Simulation summary

Crystal  Symmetry  Functional  Result  experiment
LiCaLaIr3  R3m  DFT (PBEsol)  logarithmic mean energy of the phonons that couple 8.8 meV; London penetration depth without defects 90 nm; coherence length without defects 54 nm; spread of the superconducting gap over the Fermi surface 75 %; product of λ and the phonons' mean square energy 105 meV²  -
Be4B  P4/mcc  r2SCAN+rVV10  volume 8.3 Å³/atom  Be4B (P4/nmm): volume 8.00 Å³/atom (diffraction)